Computed values

crystal & space group & case & experiment & functional & remark & E_form [eV/atom] \\
\hline
Sr3Hg2Mg2P4 & P-3m1 & - & - & PET-OMAD-S (machine-learned potential) & - & -0.76 \\
FrLa₂F₇ & Cmmm, no. 65 & - & - & r²SCAN & - & -4.12 \\
K₂Na₃Br₅ & C2/m, no. 12 & - & - & TPSS & doubtful: it includes the strain energy of another functional's geometry & -1.72 \\
2H-SiC & P63mc & started as wurtzite & SiC (phase not stated): formation enthalpy -66.2 kJ/mol (298 K) & RPA@r2SCAN & - & -0.34 \\
SrCuSe₂ & P4/mmm, no. 123 & - & - & SevenNet-0 (machine-learned potential) & - & -0.95 \\
Ag₂CdGeSe₄ & Pna2₁, no. 33 & - & - & HSE06 & - & -0.42 \\
Ba₅PdAu₂N & Cmc2₁, no. 36 & - & - & r²SCAN & - & -0.62 \\
Fe₂Ni₃ & I4/mmm, no. 139 & - & - & MACE-MPA-0 (machine-learned potential) & - & -0.05 \\
CsHg₅Br₁₁ & C2/m, no. 12 & - & - & r2SCAN+rVV10 & - & -0.73 \\
Cr₂Ge & P-62m, no. 189 & - & - & r²SCAN & - & 0.02 \\
Sr₁₀CoFe₄Mo₅O₃₀ & P1, no. 1 & - & - & r2SCAN+U & - & -2.54 \\
Nb8Au & I4/mmm & - & - & HSE06 & - & -0.07 \\
BaTiWO₆ & P312, no. 149 & - & - & PBEsol & - & -2.83 \\
orthorhombic neodymium orthoferrite & - & - & formation enthalpy -1360 kJ/mol (compiled experimental thermochemistry) & revTPSS & - & -2.42 \\
NbCuAg & P6₃/mmc, no. 194 & - & - & r2SCAN-L & - & 0.18 \\
La₂Rh₃ZnSn₄ & P-4m2, no. 115 & - & - & r²SCAN & - & -0.73 \\
monoclinic thorium dicarbide & - & - & formation enthalpy -117.2 kJ/mol, or -0.4049 eV/atom (monoclinic, 298 K) & r²SCAN & - & -0.39 \\
Ti5Ga3 & I4/mcm & - & - & r²SCAN & - & -0.51 \\
Hg₄ZnS₄Te & Imm2, no. 44 & - & - & LDA & - & -0.34 \\
Y10RuAl3 & P63/mmc & - & - & r²SCAN & - & -0.31 \\
Zn₃Ta₂O₈ & C2/c, no. 15 & - & - & PBEsol & - & -2.24 \\
Rh₂FeAl & P4/mmm, no. 123 & - & - & HSE06 & - & -0.96 \\
orthorhombic germanium selenide & - & - & formation enthalpy -0.261 eV/atom (298.15 K, fluorine combustion calorimetry) & r2SCAN+rVV10 & - & -0.22 \\
(CH₃Cl)₂(Cl₂) & C2/m, no. 12 & - & - & rev-vdW-DF2 & - & -0.25 \\
Ca₂FeWO₆ & P1, no. 1 & - & - & r2SCAN+U & - & -2.65 \\
UHSe & P-6m2 & - & - & r²SCAN & - & -1.25 \\
Mg₂IrAg & P6₃/mmc, no. 194 & - & - & r²SCAN & - & 0.09 \\
BaIrZnIn & R3m, no. 160 & - & - & r²SCAN & - & -0.36 \\
GeSi₉ & Imm2, no. 44 & - & - & PBEsol & - & 0.00 \\
LaHCl₂ & R3m, no. 160 & - & - & r2SCAN+rVV10 & - & -2.17 \\
Tl₃Co₂F₇ & C2, no. 5 & - & - & r2SCAN+U+rVV10 & - & -2.15 \\
CrCoIrPdPtZn₃ & P4/nmm, no. 129 & - & - & r²SCAN & - & -0.25 \\